Simulation summary

crystal	symmetry	case	measured	method	entropy at 298.15 K [J/(mol K)]
zircon-type LuPO<sub>4</sub>	I4<sub>1</sub>/amd	-	standard entropy = 99.72 J/(mol K) (298.15 K, adiabatic calorimetry)	PET-OMAD-S (machine-learned potential)	110.82
Ca2Bi	I4/mmm	-	-	DFT-PBEsol	127.23
WC-type TaC	-	-	TaC (Fm-3m): standard entropy = 10.1 cal/(mol K) (298 K)	DFT-PBEsol	45.60
NaTlO<sub>2</sub>	R-3m	-	-	DFT-PBEsol	106.68
niccolite (NiAs)	-	-	standard entropy = 45.4 J/(mol K) (298.15 K)	DFT-PBEsol	66.62
NiCuAl	P3m1	-	-	DFT-PBEsol	88.77
CaGaGeH	P3m1	-	-	PET-OMAD-S (machine-learned potential)	110.88
Lu	P63/mmc	-	standard entropy = 50.96 J/(mol K) (hcp, 298.15 K)	DFT-PBEsol	50.00
TiWN<sub>2</sub>	P-6m2	-	-	DFT-PBEsol	57.80
NaNbS<sub>2</sub>	P6<sub>3</sub>/mmc	-	-	PET-OMAD-S (machine-learned potential)	100.12
Ga<sub>2</sub>AlN<sub>3</sub>	P3m1	-	-	DFT-PBEsol	86.40
Pb<sub>2</sub>MgS<sub>3</sub>	P-3m1	-	-	DFT-PBEsol	232.56
Ga<sub>2</sub>NAs	P-4m2	-	-	DFT-PBEsol	105.76
akimotoite (MgSiO3)	R-3	at 3 GPa	MgSiO3 (akimotoite, R-3) at ambient pressure: standard entropy = 54.013 J/(mol K) (298 K)	DFT-PBEsol	53.20
KNaTe	P4/nmm	-	-	PET-OMAD-S (machine-learned potential)	136.17
KTlO2	R-3m	-	-	PET-OMAD-S (machine-learned potential)	115.92
KSnAs	P6<sub>3</sub>mc	-	-	PET-OMAD-S (machine-learned potential)	129.60
CaZn<sub>2</sub>P<sub>2</sub>	P-3m1	-	-	PET-OMAD-S (machine-learned potential)	149.85
Ti<sub>2</sub>Sn	P6<sub>3</sub>/mmc	-	-	PET-OMAD-S (machine-learned potential)	94.38
AlB2-type HfB<sub>2</sub>	-	at a pressure of 5 GPa	HfB2 (P6/mmm) at ambient pressure: standard entropy = 10.2 cal/(mol K) (298 K)	PET-OMAD-S (machine-learned potential)	44.64
InBP<sub>2</sub>	P3m1	-	-	PET-OMAD-S (machine-learned potential)	90.92
BeMgZnTe<sub>3</sub>	P3m1	-	-	PET-OMAD-S (machine-learned potential)	216.12
MgHgSe<sub>2</sub>	P3m1	-	-	DFT-PBEsol	167.88
Ga<sub>2</sub>PSb	P3m1	-	-	DFT-PBEsol	132.12